First-principles data

We ran r²SCAN on Mn3As4 (C2/m) and found that its net spin moment is 1.3 Bohr magnetons per atom. When monoclinic Eu5Pd2 (C2/c, monoclinic) is calculated with r²SCAN, the net spin moment is 5.2 Bohr magnetons per atom. When a 2D sheet of monoclinic FeNb2S6 (C2/m, monoclinic) (1 layer) is calculated with rVV10, the net spin moment is 0.2 Bohr magnetons per atom. When rhombohedral Al12MgO24Se2Sr7 (R3m, rhombohedral) is calculated with r²SCAN, the net spin moment is 0.0 Bohr magnetons per atom. We ran PBEsol+SOC on tetragonal PrScSi (I4/mmm, tetragonal) and found that its net spin moment is 0.9 Bohr magnetons per atom. We ran HSE12s on the (100) orthorhombic CoIr3 surface (Imm2, orthorhombic) (8.1 Å film) and found that its net spin moment is 0.9 Bohr magnetons per atom. We ran r²SCAN on cubic Co4TiZn (F-43m, cubic) and found that its net spin moment is 0.9 Bohr magnetons per atom. We ran HSE on rhombohedral CuN3Zr2 (R-3m, rhombohedral) and found that its net spin moment is 0.0 Bohr magnetons per atom. We ran r2SCAN+U on O3-type FeNaO2 and found that its net spin moment is 0.0 Bohr magnetons per atom. Measurements on FeNaO2 (R-3m) find a saturation moment per atom of 1.25 μB (in a saturating field, pulsed-field magnetization to 25 T). We ran r2SCAN+rVV10 on cubic Cs2I6NaYb (Fm-3m, cubic) and found that its net spin moment is 0.1 Bohr magnetons per atom. We ran r²SCAN on tetragonal Ir2SnV (I4/mmm, tetragonal) and found that its net spin moment is 0.0 Bohr magnetons per atom. When orthorhombic CaHf2O6Sr (Pmc21, orthorhombic) is calculated with r²SCAN, the net spin moment is 0.0 Bohr magnetons per atom.